When Y6Fe4AgAu in I4/mmm is calculated with GAM, the calculated band gap is 0.00 eV.

When orthorhombic O1 S3 Tl2 W1 in Pnma, orthorhombic is calculated with HSE06+D3, the calculated band gap is 3.13 eV.

When the interface of CaSnₓTi₁₋ₓO₃ (x = 0.75) with K₀.₅Ag₀.₅Ta₀.₇₅Sb₀.₂₅O₃, pseudomorphic on K₀.₅Ag₀.₅Ta₀.₇₅Sb₀.₂₅O₃(001) is calculated with a dielectric-dependent hybrid with spin–orbit coupling, the hole barrier from the first layer into the second is -0.636 eV, the calculated first layer's gap is 5.451 eV and the calculated second layer's gap is 3.874 eV.

We ran r2SCAN+U+rVV10 on monoclinic MnSO₃·3H₂O (remark: without LO-TO splitting) and found that its highest zone-center phonon frequency is 3460 cm⁻¹.

When W2N in P63/mmc is calculated with r²SCAN, the unscreened plasma energy of free electrons is 5.59 eV, the least unscreened plasma energy over polarisations is 5.48 eV, the sunlight absorbed by an opaque piece is 48 %, the daylight through a 10 nm film is 27 %, the width of hyperbolic range is 0.00 eV and the mean interband ε2 from 800 to 2500 nm is 14.

When monoclinic Ba1 Te6 in P2₁/m, monoclinic is calculated with r2SCAN+rVV10 (remark: elastically unstable), the elastic constant (C46) is -4.8 GPa.

When trigonal ordered CrSe₁.₅S₀.₅ in P3m1, trigonal is calculated with r2SCAN+rVV10, the rms displacement along one axis at 298 K (Cr) is 0.086 Å, the rms displacement along one axis at 298 K (Se) is 0.091 Å and the rms displacement along one axis at 298 K (S) is 0.092 Å.

When the (01-18) surface of Y8ZrN6 in R-3 is calculated with r²SCAN, the work function is 3.18 eV.

We ran r²SCAN on monoclinic As2 Ba1 Ti1 in C2/c, monoclinic and found that its formation energy is -1.07 eV per atom.

When TiVO4 in C2 is calculated with r2SCAN+U, the mean electron effective mass is 2.10 electron masses.

We ran r²SCAN on alpha-potassium hydrogen fluoride and found that its formation energy is -2.43 eV per atom. When KHF2 (I4/mcm) is measured, the formation enthalpy is -2.404 eV/atom (298.15 K, evaluated thermochemical table).

When η′-Cu₆Sn₅ (001) on tetragonal K₂PdCl₄ (201) is calculated with r2SCAN+rVV10 with HSE06 band edges (remark: this method failed a lab check: a barrier's change between two metals on one substrate), the electron barrier is 0.58 eV and the hole barrier is 2.47 eV.

When botallackite (tribasic copper chloride) is calculated with r2SCAN+rVV10, the rms displacement at 298 K (H, a) is 0.129 Å, the rms displacement at 298 K (H, b) is 0.176 Å, the rms displacement at 298 K (H, c) is 0.186 Å, the rms displacement at 298 K (Cl, a) is 0.107 Å, the rms displacement at 298 K (Cl, b) is 0.129 Å and the rms displacement at 298 K (Cl, c) is 0.152 Å.

We ran r²SCAN on triclinic Ge1 O2 Zr2 in P1̄, triclinic and found that its density is 6.15 g/cm³, its energy above competing phases is 52 meV/atom, its cohesive energy is 6.73 eV/atom and its states at Fermi level is 0.13 per eV per atom.

When LaYNi2Al4 in Amm2 is calculated with r²SCAN, the states at the Fermi level is 0.47 per eV per atom.

We ran r2SCAN with spin–orbit coupling on conduction-band electrons in rhombohedral Na3 O3 S1 V1 in R3c, rhombohedral (remark: The electrons are so heavy that they may hop rather than move in bands, which the calculation assumes) and found that its Seebeck coefficient at 600 K (doping 1e+18 per cm³) is -834 μV/K, its Seebeck coefficient at 600 K (doping 1e+19 per cm³) is -635 μV/K, its Seebeck coefficient at 600 K (doping 1e+20 per cm³) is -437 μV/K and its Seebeck coefficient at 600 K (doping 1e+21 per cm³) is -239 μV/K.

We ran r²SCAN on La2CoRhN in P4/mmm and found that its states at the Fermi level is 0.35 per eV per atom.

When Cu9Al2Ge in P4/mmm is calculated with r²SCAN, the elastic constant (C11) is 194 GPa, the elastic constant (C12) is 123 GPa, the elastic constant (C13) is 133 GPa, the elastic constant (C33) is 185 GPa, the elastic constant (C44) is 87.1 GPa and the elastic constant (C66) is 89.1 GPa.

When rhombohedral Be1 K2 P2 Rb2 in R3̄m, rhombohedral is calculated with r2SCAN+rVV10, the gap slope with pressure is 142 meV/GPa, the calculated gap slope with log volume is -2.67 eV, the calculated least direct gap slope with log volume is -3.10 eV and the hydrostatic bulk modulus is 18.8 GPa.

When orthorhombic Al4 Pd1 Rh1 Sc2 in Amm2, orthorhombic is calculated with r²SCAN, the states at the Fermi level per eV per atom of its element (Sc 3d) is 0.97, the states at the Fermi level per eV per atom of its element (Rh 4d) is 0.34, the states at the Fermi level per eV per atom of its element (Pd 4d) is 0.15 and the states at the Fermi level per eV per atom of its element (Al 3p) is 0.39.

When p-type conduction in 2H beta-gallium(II) selenide is calculated with r2SCAN with spin–orbit coupling, the Seebeck coefficient at 900 K (doping 1e+18 per cm³) is 579 μV/K, the Seebeck coefficient at 900 K (doping 1e+19 per cm³) is 382 μV/K and the Seebeck coefficient at 900 K (doping 1e+20 per cm³) is 193 μV/K.

We ran r²SCAN on the triclinic Ba5 Mo2 N7 (0 0 1) surface in P1̄, triclinic (outermost layer MoN, subsurface BaN, from the bulk band edges) and found that its surface ionization energy is 3.24 eV.

When InBPSb in Pmmm is calculated with GGA-PBEsol, the density of states within about 0.2 eV of the Fermi level is 0.461 states/eV per atom.

We ran DD-RSH-CAM on Vac_Si in orthorhombic B12 Mg1 Si2 in Pnma, orthorhombic (4c site (0.08, 0.25, 0.87)) and found that its transition level above valence band (-2/-3) is 2.07 eV and its transition level below conduction band (-2/-3) is 0.67 eV.

We ran GGA-PBEsol on tetragonal Cd1 Pt6 Sc1 in P4/mmm, tetragonal (at the lattice parameters of ScPt₆Zn) and found that its density of states within about 0.2 eV of the Fermi level is 0.782 states/eV per atom, its shear modulus (Hill average) is 105.4 GPa, its Young's modulus (Hill average) is 280.3 GPa, its elastic constant C11 is 375.3 GPa, its elastic constant C12 is 217.9 GPa and its elastic constant C13 is 230.2 GPa.

When YNiZnSi2 in I-4m2 is calculated with GGA-PBEsol, the bulk modulus is 129 GPa.

We ran r2SCAN+U+rVV10 on monoclinic Cl9 Ge3 V1 in Cc, monoclinic and found that its electrons per atom (filled shells, Ge 4s) is 1.9, its band centre from the valence band top (filled shells, Ge 4s) is -5.86 eV, its electrons per atom (filled shells, Ge 4p) is 1.6, its electrons per atom (filled shells, V 3d) is 3.4, its band centre from the valence band top (filled shells, V 3d) is -2.11 eV and its electrons per atom (filled shells, Cl 3p) is 5.4.

We ran PBEsol+D3 on trigonal S2 Sn1 Zn1 in P3m1, trigonal and found that its formation energy is -0.53 eV per atom.

When monoclinic Ni2 Sb2 Sc1 Y1 in Pm, monoclinic is calculated with r²SCAN, the hole mass (at 13° from [10−1]) is 0.37 m_e and the hole mass (across that direction) is 0.38 m_e.

When tetragonal Be1 Ca3 N2 O1 in P4/mmm, tetragonal is calculated with AFQMC, the cohesive energy is 4.741 eV/atom.

When the triclinic Cs1 S2 Se1 Ti1 (1 1 0) surface in P1̄, triclinic (13.7 Å thin film) is calculated with HSEsol, the surface ionization energy is 4.50 eV.

When cubic Ag1 Pd2 Te4 in Fd3̄m, cubic is calculated with r2SCAN+rVV10, the absorption of a small sphere in water (400 to 700 nm) is 23 μm²/μm³ and the absorption of a small sphere in water (700 to 1350 nm) is 6.3 μm²/μm³.